Simulation summary

AgMnF3 in Pnma, #62 by r2SCAN+rVV10 => magnetic moment 0.00 μB/atom
InSiH2Cl in P21/m, #11 by DFT-HSE06 => calculated E_gap 2.54 eV
LuCu2Si2 in I4/mmm, #139 by PET-OMAD-S (machine-learned potential) => elastic tensor component C44 68.14 GPa, Poisson's ratio from the Hill-averaged bulk and shear moduli 0.287, polycrystalline longitudinal sound velocity 4.951 km s⁻¹, transverse sound velocity v_t of the polycrystalline aggregate 2.704 km s⁻¹, Debye temperature (elastic) 365.5 K [lab value: Debye temperature 376 K (calorimetric, low-temperature limit, low-temperature specific heat)]
TaCoCuAl in P4mm, #99 by DFT-r2SCAN => formation energy per atom -0.21 eV/atom
In2GaP3 in I-4m2 by DFT-PBEsol (remark: without LO-TO splitting) => highest phonon wavenumber at q = 0 (without LO–TO splitting) 341 cm^-1
6H-PbI2 in P3m1, #156 by r2SCAN+rVV10 (remark: without LO-TO splitting) => highest phonon wavenumber at q = 0 (without LO–TO splitting) 127 cm^-1 [lab value: PbI2 (P-3m1): highest zone-centre phonon 93.97 cm⁻¹ (film, Raman spectroscopy)]
TiAl3C in P4/mmm by DFT-r2SCAN => magnetic moment 0.00 μB/atom
Cd4SeTe3 in P-4m2 by PET-OMAD-S (machine-learned potential) => arithmetic mean of the Voigt and Reuss shear moduli 13.69 GPa, Hill Young's modulus E_H 37.06 GPa, elastic tensor component C11 64.74 GPa, elastic tensor component C12 24.67 GPa, elastic tensor component C13 37.09 GPa, elastic tensor component C33 52.19 GPa
K2HfS2F2 in C2/m by r2SCAN+rVV10 => formation energy per atom -2.65 eV/atom
BaMnSbF in P4/nmm, #129 by a test of r2SCAN+rVV10's magnetic order (no splitting calculated) => average altermagnetic spin splitting (HSE06) 0.000 eV
SrMg2P2 in P-3m1, #164 by DFT-PBE => density ρ 2.81 g/cm^3, ΔE vs. competing phases -175 meV per atom, cohesive energy 3.31 eV/atom
AsSbSTe2 in R3m, sheet, 1 layer by PBE+D3(BJ) => surface ionisation energy 4.83 eV
ZrNb2B6 in R-3m, #166 by DFT-PBEsol => formation energy per atom -0.89 eV/atom
Ti3Ru5 in Im-3m by DFT (LDA) => magnetic moment 0.15 μB/atom
zinc-blende CdTe in F-43m, +3% uniaxial strain along [001], other dimensions held by PBE0@PBE => calculated E_gap 2.02 eV [lab value: unstrained CdTe (β, F-43m): band gap 1.44 eV (300 K)]
BaMg2In2 in I4/mmm by DFT-PBEsol => mean atomic volume 28.9 Å³/atom
CaTiO3 in Fd-3m, #227 by DFT-r2SCAN => density ρ 3.59 g/cm^3, ΔE vs. competing phases 385 meV per atom, cohesive energy 6.12 eV/atom [lab value: CaTiO3 (Pnma): density 3.98 g/cm³ (298 K)]
Ac3Pd4Bi in Pmmm, #47 by DFT-r2SCAN => mean atomic volume 26.8 Å³/atom
rhombohedral CrCl3 in R-3, #148, u: 7.1, double counting: following, kelvin: 1200 by PBEsol+DMFT at 1200 K with U = 7.1 eV => DMFT magnetic-ion character of the band-edge states (lesser of the two edge values, 0 if there is no gap or a broad band defines it) 66 %
OsSe2 in P42/mnm by DFT-PBEsol => density ρ 9.632 g/cm^3, mean NN distance 2.433 Å, lattice parameter along the a axis 5.574 Å, length of lattice vector c 3.864 Å, Se-site bond length averaged over the 3 nearest neighbours 2.445 Å
antifluorite Mg2Si, -0.5% biaxial strain in the (110) plane by DFT-PBEsol => total energy per atom referenced to zero strain 0.454 meV per atom, average in-plane stress (tensile positive) -0.683 GPa
TbAuSn in P63mc, #186 by DFT-r2SCAN => density ρ 11.15 g/cm^3, ΔE vs. competing phases 52 meV per atom, N(E_F) 0.12 per eV per atom
CsVO2 in Pnma, #62 by r2SCAN+U => magnetic moment 0.00 μB/atom
LaAlH6 in R-3, temperature: 300, bands: hse06, carriers: holes, doping: 19 by r2SCAN's bands fitted to HSE06's (with spin-orbit coupling) => bandgap of the input band structure (HSE06 with SOC) 3.44 eV